First-principles data

1. WC [P4/nmm]: DFT-r2SCAN mean atomic volume 10 A^3/atom [experimental value: WC (P-6m2): volume = 10.38 Å³/atom (300 K, diffraction)]